Within DFT-r2SCAN, Na₂TaBiO₆ (R3) (+1.6% biaxial strain in the (10-10) plane, other dimensions held) is found to have a lowest optical-branch frequency at the BZ center (negative for an imaginary mode) of 71.14 cm^-1, a mean electronic dielectric constant ε_∞ of 5.327 and a direction-averaged n(0) of 2.308.
InAu₂Sb (Pm) (-0.75% uniaxial strain along [010]) was studied in DFT-PBEsol, where its lowest optical-branch frequency at the BZ center (negative for an imaginary mode) equals 39.99 cm^-1.
Within PET-MAD-S 1.6 (machine-learned potential), YZrCu₂Sn₂ (P6̄m2) is found to have a lowest optical-branch frequency at the BZ center (negative for an imaginary mode) of 93.20 cm^-1.
CsMgI₃ (P6₃/mmc) was studied in vdW-DF3-opt1, where its lowest optical-branch frequency at the BZ center (negative for an imaginary mode) equals 20.06 cm^-1.
In₃Ga₂AsP₄ (Imm2) was studied in DFT-PBEsol, where its lowest optical-branch frequency at the BZ center (negative for an imaginary mode) equals 44.66 cm^-1, its average lattice thermal conductivity at 300 K equals 17.77 W/(m·K) and its isotopically pure lattice thermal conductivity κ_pure at 300 K, averaged over x, y and z equals 18.00 W/(m·K).
In experiments on unstrained MoSe2 (P63/mmc), the thermal conductivity is 35 W/(m K) (in the basal plane, 295 K, time-domain thermoreflectance) and the thermal conductivity is 2.5 W/(m K) (along c, 295 K, time-domain thermoreflectance). 3R-MoSe₂ (R3m) (-0.8% uniaxial strain along [0001]) was studied in r2SCAN+D3(BJ), where its lowest optical-branch frequency at the BZ center (negative for an imaginary mode) equals 171.3 cm^-1, its average lattice thermal conductivity at 300 K equals 33.68 W/(m·K), its κ_L (⊥ c, 300 K) equals 48.42 W/(m·K), its lattice contribution to the c-axis thermal conductivity at 300 K equals 4.196 W/(m·K) and its isotopically pure lattice thermal conductivity κ_pure at 300 K, averaged over x, y and z equals 36.88 W/(m·K).
Within PET-OMat-S+D3(BJ) (machine-learned potential), Rb₂ZrCl₄Br₂ (I4/m) is found to have a lowest optical-branch frequency at the BZ center (negative for an imaginary mode) of 33.97 cm^-1.
Ta2TiSi3C6 (P3m1) was studied in DFT-r2SCAN, where its lowest optical-branch frequency at the BZ center (negative for an imaginary mode) equals 51.39 cm^-1.
eta-AuSn4 (Ccce) (+0.8% uniaxial strain along [100]) was studied in PET-OMAD-S (machine-learned potential), where its lowest optical-branch frequency at the BZ center (negative for an imaginary mode) equals 32.27 cm^-1.
Within rVV10, PbAt2 (P63mc) (+2.4% uniaxial strain along [11-20], other dimensions held) is found to have a lowest optical-branch frequency at the BZ center (negative for an imaginary mode) of 13.90 cm^-1.
RbScGeCl₆ (P312) was studied in DFT-HSE06, where its lowest optical-branch frequency at the BZ center (negative for an imaginary mode) equals 17.99 cm^-1.
Within DFT-r2SCAN, LaLuCo₂Si₂ (Imma) (-1.2% uniaxial strain along [100]) is found to have a lowest optical-branch frequency at the BZ center (negative for an imaginary mode) of 91.37 cm^-1.
Within r2SCAN+D3(BJ)-ATM, Sc₂AlF₉ (P3̄m1) (-2.4% biaxial strain in the (0001) plane) is found to have a lowest optical-branch frequency at the BZ center (negative for an imaginary mode) of -53.06 cm^-1, a mean electronic dielectric constant ε_∞ of 2.053, a direction-averaged n(0) of 1.433 and an optical birefringence (extraordinary minus ordinary) of 0.021.
Within PET-OMAD-S (machine-learned potential), AlAsO₄ (Cmcm) is found to have a lowest optical-branch frequency at the BZ center (negative for an imaginary mode) of 154.1 cm^-1, an average lattice thermal conductivity at 300 K of 17.60 W/(m·K) and an isotopically pure lattice thermal conductivity κ_pure at 300 K, averaged over x, y and z of 17.61 W/(m·K).
Within rVV10, SnS₂ (P2₁/c) is found to have a lowest optical-branch frequency at the BZ center (negative for an imaginary mode) of 16.93 cm^-1.
AuBO₂ (C2/c) was studied in DFT (LDA) (remark: doubtful: it relaxed to a cell whose proportions differ from the given one's by over 8%), where its lowest optical-branch frequency at the BZ center (negative for an imaginary mode) equals 81.39 cm^-1.
La2Ni3Ge (P-6m2) (+0.5% biaxial strain in the (0001) plane) was studied in DFT-r2SCAN, where its lowest optical-branch frequency at the BZ center (negative for an imaginary mode) equals 73.41 cm^-1.
CuNiSb (F4̄3m) was studied in DFT-HSE06, where its lowest optical-branch frequency at the BZ center (negative for an imaginary mode) equals 141.1 cm^-1.
Within r2SCAN+D3(BJ), Sn₃S₂Se₄ (P3̄m1) (+4.5% biaxial strain in the (0001) plane, other dimensions held) is found to have a lowest optical-branch frequency at the BZ center (negative for an imaginary mode) of 16.08 cm^-1.
Within r2SCAN+D3(BJ), BeSe (P-3m1) is found to have a lowest optical-branch frequency at the BZ center (negative for an imaginary mode) of 95.99 cm^-1 and a lattice contribution to the c-axis thermal conductivity at 300 K of 2.414 W/(m·K).
Within DFT-HSE06, RbLiZrF₆ (P312) is found to have a lowest optical-branch frequency at the BZ center (negative for an imaginary mode) of 61.59 cm^-1.
Ba₂Hg₃Ga (Pmm2) was studied in DFT-r2SCAN, where its lowest optical-branch frequency at the BZ center (negative for an imaginary mode) equals 39.82 cm^-1.
Within SevenNet-l3i5 (machine-learned potential), VNb₃CN₃ (P3m1) is found to have a lowest optical-branch frequency at the BZ center (negative for an imaginary mode) of 95.64 cm^-1.
Within DFT (LDA), PbSiGe₂ (C2/m) (+3% uniaxial strain along [010]) is found to have a lowest optical-branch frequency at the BZ center (negative for an imaginary mode) of 38.20 cm^-1.